## B11 TiAu
r²SCAN results
rms vibrational amplitude of titanium along a single axis at T = 0 K: 0.041 angstrom
rms vibrational amplitude of gold along a single axis at T = 0 K: 0.032 angstrom

## TlBeScS3 (Cmcm)
r2SCAN shifted to the HSE06 gap results
n∞: 2.49
high-frequency dielectric constant ε∞: 6.22
RI at 589 nm: 2.66
long-wavelength birefringence: 0.057
birefringence at 589 nm: 0.073
Abbe number (νd): 11

## MgAm2VO6 (C2/m)
r2SCAN+U results
distance to the convex hull: 35 meV/atom
crystallographic density Dx: 9.42 g/cc
formation energy per atom including spin-orbit coupling: -3.061 eV/atom

## La2YO3TeI (P4/nmm)
r²SCAN results
atomic volume: 23 Å³ per atom

## Cd4BeSe5 (I-4), missing Se atom, site 2c at 0 0.5 0.25
r2SCAN+rVV10 with HSE06 band edges results
zero-phonon line for hole capture in charge state +1: 1.36 eV
average phonon energy ⟨ħω⟩ for hole trapping at a defect of charge +1: 11 meV
classical nonradiative hole-trapping barrier (defect charge +1 before capture): 0.03 eV

## MoFe3Al6Si2 (C222), no spin
r²SCAN results
calculated minimum direct band gap: 0.71 eV

## C2H3AgClN (P2_1/m), at 1.5 GPa
HSE06+D3(BJ) results
min. optical phonon freq. at Γ (imag. as negative): 28.68 cm^-1

## Gd3InO6 (R-3), at 300 K
r²SCAN results
lattice thermal conductivity along the a axis: 11 W/(m·K)
κL,b: 11 W/(m·K)
lattice thermal conductivity κl in the c direction: 9.7 W/(m·K)

## Ni3Te4 (C2/m)
r²SCAN results
width of the hyperbolic frequency range: 0.00 eV
absorptive part ε2 of the interband dielectric function averaged from 800 to 2500 nm: 53

## β-silicon nitride, P–B defect pair (P_{Si}–B_{Si})
PBE0 results
remark: some electrons of B_Si–P_Si(-4) may be the host's own; B_Si–P_Si(-4) may not be converged; some electrons of P_Si(-3) may be the host's own
complex binding energy for B_{Si}^{-} + P_{Si}^{3-} -> (B_{Si}-P_{Si})^{4-} (energy released on pairing): -1.35 eV

## NiPdAs (Pnma)
r²SCAN results
lightness (L*): 82
a*: -1
b* (CIELAB color): 6
chroma C*: 6

## A15 trimolybdenum silicide (Pm-3n)
isotropic Eliashberg theory in r2SCAN results
superconducting transition temperature from isotropic Eliashberg theory: 0.8 K
measured: superconducting temperature = 1.3 K